[r²SCAN] CoMnO4 (space group I4_1md): atomic volume = 8.8 Å³ per atom
[PET-MAD-S 1.6 (machine-learned potential)] GaN (gallium(III) nitride): atomic volume = 11.4 Å³ per atom; vs lab value: volume = 11.52 Å³/atom (diffraction)
[r²SCAN] K2Si2O5 (potassium disilicate) (space group Cccm): atomic volume = 16.6 Å³ per atom; vs lab value: K2Si2O5 (Cc): volume = 15.15 Å³/atom (150 K, diffraction)
[r²SCAN+rVV10] AgSbSeS (space group P-1): atomic volume = 23.8 Å³ per atom
[r²SCAN] Ge3N4 (germanium(IV) nitride) (space group P31c): atomic volume = 12.4 Å³ per atom
[r²SCAN+rVV10] CaBr2 (calcium bromide) (space group R-3m): atomic volume = 32.2 Å³ per atom; vs lab value: CaBr2 (Pnnm): volume = 32.74 Å³/atom (diffraction)
[optB86b-vdW] Ti2NS2I (space group P2_1/m): atomic volume = 20.6 Å³ per atom
[PET-OMat-S (machine-learned potential)] 3R-CaSi2 (space group R-3m), -2.4% uniaxial strain along [11-20]: atomic volume = 22.3 Å³ per atom; vs lab value: unstrained CaSi2 (P-3m1): volume = 22.25 Å³/atom (diffraction)
[GGA-PBE] N-phase sodium niobium oxide: atomic volume = 12.3 Å³ per atom; vs lab value: volume = 11.93 Å³/atom (84 K, diffraction)
[GGA-PBE] LaNi3O4 (space group Pm-3n): atomic volume = 11.4 Å³ per atom
[GGA-PBEsol] TiMoSi (space group I4_1md): atomic volume = 15.8 Å³ per atom
[r²SCAN+rVV10] TlPO3 (thallium metaphosphate) (space group P-42_1c): atomic volume = 15.5 Å³ per atom
[r²SCAN] NiSi3As (space group P-3m1): atomic volume = 17.9 Å³ per atom
[r²SCAN] KHf3P4 (space group R-3m): atomic volume = 21.2 Å³ per atom
[GGA-PBEsol] ordered Sc0.5Ga0.5N (space group P3m1): atomic volume = 12.8 Å³ per atom
[r²SCAN+rVV10] Hf2SiAsTe2 (space group P-4m2): atomic volume = 22.9 Å³ per atom
[GGA-PBE] CuGaCl4 (space group I-4): atomic volume = 28.9 Å³ per atom; vs lab value: CuGaCl4 (P-42c): volume = 24.90 Å³/atom (288 K, diffraction)
[r²SCAN+rVV10] Cs2LiInBi2 (space group Ibam): atomic volume = 38.1 Å³ per atom
[GGA-PBE] Sr3Pt (space group I4/mcm): atomic volume = 35.9 Å³ per atom
[r²SCAN] TlMn2Cl6 (space group Pc): atomic volume = 25.4 Å³ per atom
[MS2] SiGe (space group P-6m2): atomic volume = 21.4 Å³ per atom
[r²SCAN] Co2AsS3 (space group P2_1): atomic volume = 14.2 Å³ per atom
[r²SCAN] Y2ReTc3 (space group P6_3/mmc): atomic volume = 18.4 Å³ per atom
[LDA] GaBAs2 (space group P-4m2): atomic volume = 17.5 Å³ per atom
[r²SCAN+rVV10] Mn3Pt2Te6I2 (space group P-3m1): atomic volume = 29.0 Å³ per atom
[r²SCAN] Cs2LiPS4 (space group C2/c): atomic volume = 31.1 Å³ per atom
[SCAN] cubic lanthanum trihydride: atomic volume = 10.7 Å³ per atom
[GGA-PBEsol] B2 YAu: atomic volume = 22.4 Å³ per atom; vs lab value: volume = 22.54 Å³/atom (diffraction)
[r²SCAN] Ti4H3 (space group P-43m): atomic volume = 11.2 Å³ per atom
[r²SCAN] ScAlGe (space group Cmcm): atomic volume = 17.9 Å³ per atom
[WC] cubic barium fluoride, +1.2% uniaxial strain along [001]: atomic volume = 19.7 Å³ per atom; vs lab value: unstrained BaF2 (Fm-3m): volume = 19.86 Å³/atom (diffraction)
[GGA-PBEsol] γ-CuBr (space group F-43m), at 0.5 GPa: atomic volume = 21.6 Å³ per atom; vs lab value: CuBr (F-43m) at ambient pressure: volume = 23.03 Å³/atom (diffraction)